Calculated properties

We ran r²SCAN+SOC on free holes in CaCuScTe3 (space group No. 11) (remark: The undoped crystal's own electrons and holes change the coefficient by 10 μV/K or more up to 10¹⁹ per cm³ at 600 K and up to 10²⁰ at 900 K, and the second set's often at heavier doping and lower temperature too. Those values, of which some even have their sign reversed, hang on the gap, and on giving electrons and holes the same relaxation time. r2SCAN usually makes a gap too narrow. HSE06 gives these bands a gap of 0.70 eV) and found that its Seebeck coefficient at 300 K and a carrier concentration of 1e+18 cm⁻³ is 418 μV/K, its Seebeck coefficient at 300 K and a carrier concentration of 1e+19 cm⁻³ is 238 μV/K, its Seebeck coefficient at 300 K and a carrier concentration of 1e+20 cm⁻³ is 95 μV/K and its Seebeck coefficient at 300 K and a carrier concentration of 1e+21 cm⁻³ is 26 μV/K.

When a neutral La-on-Mn antisite (site 1 of 3) in La2CuMn3Ge4 (space group P-4m2) (30-atom cell) is calculated with DFT (r2SCAN), the average DOS within approximately ±0.4 eV of the Fermi level is 0.396 states/eV per atom, the spin polarization near the Fermi level is -22.92 %, the total magnetization of the cell is 30.02 μ_B and the maximum atom-resolved spin moment is 3.909 μ_B.

When USI3 (space group No. 74) is calculated with r²SCAN+rVV10 shifted to the HSE06 gap, the long-wavelength index of refraction is 2.37, the electronic dielectric constant is 5.61, the n at 589 nm is 2.86, the Δn (long-wavelength limit) is 0.404, the optical birefringence at 589 nm is 0.866 and the threshold energy for direct absorption of 1 per micrometer is 1.59 eV.

We ran DFT (r2SCAN) on YScO2Se (space group No. 11) (at 300 K) and found that its 50% quantile of the κL-weighted phonon frequency distribution is 65 cm⁻¹ and its 90% quantile of the κL-weighted phonon frequency distribution is 229 cm⁻¹.

When free holes in La4Te3S4 (space group No. 12) is calculated with r²SCAN+SOC, the maximum S²σ/τ at 300 K is 12 ×10¹⁰ W/(m K² s), the maximum S²σ/τ at 600 K is 12 ×10¹⁰ W/(m K² s) and the maximum S²σ/τ at 900 K is 11 ×10¹⁰ W/(m K² s).

We ran hybrid DFT (HSE06) on LiGdP4O12 (space group No. 15) and found that its calculated band gap is 8.08 eV.

When CsRbPbS2 (space group C2/m) is calculated with r²SCAN+rVV10, the energy above the ground-state hull is 79 meV per atom, the cohesive energy per atom is 3.17 eV atom⁻¹, the density is 3.96 g/cm³ and the formation energy E_f calculated with spin–orbit coupling (SOC) is -0.973 eV atom⁻¹.

When PaTiO4Cl (space group No. 12) is calculated with DFT (r2SCAN), the energy above the ground-state hull is 61 meV per atom, the cohesive energy per atom is 6.69 eV atom⁻¹, the density is 5.36 g/cm³ and the formation energy E_f calculated with spin–orbit coupling (SOC) is -3.315 eV atom⁻¹.

We ran DFT-PBEsol on Nb5Mn (space group No. 123) and found that its volume is 16.2 Å3/atom.

We ran DFT (r2SCAN) on Sr4MgFe2O6S2 (space group No. 115) and found that its rms displacement of Sr along c at 298 K is 0.077 Å, its rms displacement of Sr perpendicular to c at 298 K is 0.081 Å, its rms displacement of Mg along c at 298 K is 0.082 Å, its rms displacement of Mg perpendicular to c at 298 K is 0.099 Å, its rms displacement of Fe along c at 298 K is 0.073 Å and its rms displacement of Fe perpendicular to c at 298 K is 0.064 Å.

We ran Boltzmann equation in r²SCAN on La2Pd2O7 (space group No. 227) and found that its wave-like tunneling fraction of the lattice thermal conductivity at 300 K from the Boltzmann transport equation with r2SCAN is 5.65 %, its ratio of κL in the most conductive direction to that in the least conductive at 300 K (Boltzmann transport, r²SCAN) is 1.00, its smallest principal value of the lattice thermal conductivity tensor at 300 K calculated with the r²SCAN functional is 8.92 W/mK, its r2SCAN Boltzmann-equation mean phonon linewidth relative to frequency at 300 K is 1.58 % and its average lattice thermal conductivity at 300 K from the Boltzmann transport equation with r2SCAN is 8.92 W/mK.

We ran r²SCAN+U on PbCuTe2O7 (space group No. 57) and found that its energy above the ground-state hull is 0.0 meV per atom, its density is 7.07 g/cm³ and its formation energy E_f calculated with spin–orbit coupling (SOC) is -1.150 eV atom⁻¹.

When EuBS3O12 (space group No. 15) is calculated with DFT (r2SCAN), the main component Vzz of the EFG tensor at B is 0.44 ×10²¹ V/m², the EFG asymmetry parameter η at the B site is 0.58, the abs(CQ) for B is 0.429 MHz and the highest zero-field quadrupole resonance frequency of the B nuclei is 0.226 MHz.

When Co3Pd5 (space group No. 123) is calculated with PET-OMat-S (machine-learned potential), the G_VRH is 72.46 GPa, the modulus of elasticity (Hill average) is 188.0 GPa, the elastic stiffness c11 is 278.7 GPa, the elastic stiffness c12 is 69.08 GPa, the elastic stiffness c13 is 121.5 GPa and the elastic stiffness c33 is 211.6 GPa.

When Ag2GeS3 (space group Imm2) is calculated with hybrid DFT (HSE06), the calculated Eg^dir is 0.88 eV, the calculated energy gap including spin-orbit interaction is 0.79 eV and the calculated min. direct gap (incl. SOC) is 0.87 eV. Experiment gives Ag2GeS3 (Cmc21) a smallest direct gap of 2.13 eV (powder, UV-vis diffuse reflectance) and a band gap of 1.98 eV (optical absorption edge).

When a 2D form of NpSe3 (space group No. 11) (1 layer) is calculated with r²SCAN+D3(BJ), the cleaving energy is 0.35 J/m^2.

When NaAl3Ge (space group No. 129) is calculated with r²SCAN+rVV10, the heat of formation is -0.10 eV atom⁻¹.

When Au2O(SeO3)2 (space group No. 32) is calculated with r²SCAN and r²SCAN+rVV10 (remark: signs depend on the cell's orientation), the EO coefficient r33 is -1.44 pm/V, the EO coefficient r42 is -1.06 pm/V, the EO coefficient r23 is -0.77 pm/V, the EO coefficient r51 is -0.63 pm/V and the EO coefficient r13 is -0.18 pm/V.

When Ca3Ga4O9 (space group No. 35) is calculated with DFT (r2SCAN), the percent expansion of the a axis for 1% volume expansion is 0.28, the relative change in lattice constant b (%) for a volume expansion of 1% is 0.37 and the Δc/c0 in percent at a ΔV/V0 of 1% is 0.34.

When Sr3Ni2Cu2As4 (space group No. 164) is calculated with DFT (r2SCAN), the occupation n_4p per As atom is 4.4 and the normalized first moment of the occupied As 4p projected density of states about EF is -3.16 eV.

When La2Mg3N4 (space group No. 15) is calculated with DFT (r2SCAN), the heat of formation is -1.09 eV atom⁻¹.

We ran r²SCAN+rVV10 on Hg5Se4S (space group R3m) and found that its orbital-resolved DOS at EF for Hg 5d (eV⁻¹ per Hg atom) is 0.002, its orbital-resolved DOS at EF for Se 4p (eV⁻¹ per Se atom) is 0.016 and its orbital-resolved DOS at EF for S 3p (eV⁻¹ per S atom) is 0.005.

When CaLaMnTiO6 (space group No. 7) is calculated with r²SCAN+U, the mean Bader basin volume V_Bader of Ca is 11.6 Å³, the mean Bader basin volume V_Bader of La is 17.1 Å³, the mean Bader basin volume V_Bader of Mn is 7.6 Å³, the mean Bader basin volume V_Bader of Ti is 6.7 Å³ and the mean Bader basin volume V_Bader of O is 12.4 Å³.

When a (001) slab of PdCuSn (space group No. 139) (6.8 Å film) is calculated with DFT-PBEsol (remark: doubtful), the average DOS within approximately ±0.2 eV of the Fermi level is 0.446 states/eV per atom.

We ran r²SCAN+rVV10 on rhombohedral PtCoO2(0001)/orthorhombic NiSi(111) and found that its ideal work of separation (W_sep) is 5.70 J/m^2, its minimum interfacial distance is 2.23 Å and its Φ(PtCoO2) − Φ(NiSi) is 0.388 eV.

We ran DFT (r2SCAN) on Ba2Ta5O9 (space group No. 123) and found that its K0 is 207 GPa.

When Cd3PBrI2 (space group No. 6) (on the lattice of Cd3PClI2) is calculated with DFT-PBEsol, the average nearest-neighbor distance is 2.609 Å and the Br-site bond length averaged over the 3 nearest neighbours is 2.771 Å.

We ran DFT-PBEsol on HfGeO4 (space group No. 141) and found that its static dielectric constant ε0 is 13.8.

When CaIr4Si2 (space group No. 136) is calculated with DFT (r2SCAN), the main component Vzz of the EFG tensor at Ca is 1.88 ×10²¹ V/m², the EFG asymmetry parameter η at the Ca site is 0.88, the abs(CQ) for Ca is 1.86 MHz, the highest zero-field quadrupole resonance frequency of the Ca nuclei is 0.364 MHz, the main component Vzz of the EFG tensor at Si is 2.61 ×10²¹ V/m² and the EFG asymmetry parameter η at the Si site is 0.38.

We ran r²SCAN+SOC on conduction electrons in NaZnAs (space group No. 129) (remark: The undoped crystal's own electrons and holes change the coefficient by 10 μV/K or more up to 10¹⁸ per cm³ at 900 K, and the second set's often at heavier doping and lower temperature too. Those values hang on the gap, and on giving electrons and holes the same relaxation time. r2SCAN usually makes a gap too narrow) and found that its Seebeck coefficient at 900 K and a carrier concentration of 1e+18 cm⁻³ is -469 μV/K, its Seebeck coefficient at 900 K and a carrier concentration of 1e+19 cm⁻³ is -359 μV/K, its Seebeck coefficient at 900 K and a carrier concentration of 1e+20 cm⁻³ is -175 μV/K and its Seebeck coefficient at 900 K and a carrier concentration of 1e+21 cm⁻³ is -95 μV/K.

We ran r²SCAN with HSE06 band edges on a V_O center in β-NbON (remark: further charges may be stable) and found that its zero-phonon line for hole capture in charge state +1 is 2.05 eV, its lattice reorganization energy λ (h⁺ capture, initial q = +1) is 0.45 eV, its mean energy of the phonons coupled to hole capture by a centre of charge +1 is 55 meV, its lower bound on the electron–phonon coupling strength (Huang–Rhys S) for hole capture at defect charge +1 is 8.2 and its peak emission energy Eem for hole capture at charge +1 (if radiative) is 1.60 eV.

We ran r²SCAN+SOC on conduction electrons in Na3LiP2O7 (space group No. 20) and found that its Seebeck coefficient at 300 K and a carrier concentration of 1e+18 cm⁻³ is -411 μV/K, its Seebeck coefficient at 300 K and a carrier concentration of 1e+19 cm⁻³ is -219 μV/K and its Seebeck coefficient at 300 K and a carrier concentration of 1e+20 cm⁻³ is -67 μV/K.